Simulation summary

tetragonal Y₂Mo₃O₁₂ [P-42₁m], Nb-on-Mo substitution (Nb_Mo), site 4e at 0.21 0.71 0.64 / DD-RSH-CAM / (-/0) CTL above the VBM: 2.82 eV / (-/0) CTL below the CBM: 4.23 eV
Hf3TiCN3 [Pmm2], on the lattice of Hf3ZrCN3 / r²SCAN-L (remark: doubtful: the k-mesh, or the interpolation on it, may be too coarse) / DOS near E_F (about ±0.2 eV): 0.352 states/eV per atom
cubic HoIr [Pm-3m] / PBE / cell length a: 3.410 Å [experimental value: a = 3.383 Å (diffraction)]
monoclinic TaPdPt₄ [C2/m] / r²SCAN / volume per atom: 15 Å³ per atom
tetragonal AgCu₂PS₄ [I-42m] / r²SCAN + SOC / intrinsic conductivity normalised by the relaxation time τ at 900 K: 0.00045 ×10¹⁸ per Ω m s
orthorhombic Zr₂Pd₂LiAg [Amm2] / PBEsol (remark: doubtful: the cell and its end members may not have kept one structure) / excess enthalpy over a mechanical mixture of I4mm ZrPdAg and I4mm ZrPdLi: -18.64 meV per atom
tetragonal WRu₃ [I4/mmm] / r²SCAN / small-sphere absorption in water over the 400–700 nm range: 8.5 μm²/μm³ / small-sphere absorption in water over the 700–1350 nm range: 2.3 μm²/μm³
monoclinic BaTa(PO₄)₂ [C2/m] / r²SCAN / G: 31.7 GPa / E: 81.9 GPa / ν: 0.29 / mass per unit volume: 4.81 g cm⁻³ / bulk modulus B: 57.2 GPa / universal anisotropy factor A_U: 1.2